Compound & Space group & Method & Result & experiment \\
\hline
B2 Ce3 N3 Ni2 & I4/mmm & DFT-r2SCAN & shear modulus of elasticity 92 GPa; modulus of elasticity in tension 232 GPa & - \\
wurtzite zinc selenide & - & PET-MAD-S 1.6 (machine-learned potential) & volume per atom 22.8 Å3/atom & volume = 22.39 Å³/atom (diffraction) \\
BST50 & I4mm & DFT-r2SCAN & formation enthalpy -3.42 eV/atom & - \\
Cl6 Cs2 K1 Sb1 & Fm-3m & DD-r2SCANH with spin-orbit coupling & lowest direct band-to-band transition energy minus band gap in DD-r2SCANH 0.00 eV & - \\
thallium nitrite & P3_121 & DFT-HSE06 & formation enthalpy -0.35 eV/atom & TlNO2 (cubic, Pm-3m): formation enthalpy = -142 kJ/mol (298 K) \\
β-uranyl sulfate & - & DFT-r2SCAN & net magnetization 0.00 Bohr magnetons per atom & - \\
LuGaI & P-3m1 & anisotropic Eliashberg theory in PBEsol & critical temperature within the anisotropic Migdal–Eliashberg formalism 0.0 K & - \\
aluminum tetraoxycarbide & I-4 & DFT-r2SCAN & bulk modulus B_0 133 GPa & - \\
rock salt lithium hydride & - & PET-OMAD-S (machine-learned potential) & volume per atom 7.8 Å3/atom & volume = 8.45 Å³/atom (diffraction) \\
ThIrSb & F-43m & r2SCAN+rVV10 & formation enthalpy -1.02 eV/atom & - \\
Br2 Pt3 S2 & Immm & r2SCAN+rVV10, harmonic & lowest zone-centre optical mode frequency calculated with r2SCAN (negative if imaginary) 20 cm^-1; r2SCAN maximum zone-center phonon frequency without the nonanalytic correction 490 cm^-1; r2SCAN minimum phonon frequency ω_min over cell-doubling modes (< 0 if imaginary) -4 cm^-1; upper limit of the r2SCAN phonon spectrum 490 cm^-1 & - \\
BeTe & F-43m & PBE+SOC & hole eff. mass (directional harmonic avg.) 0.259 m0 & - \\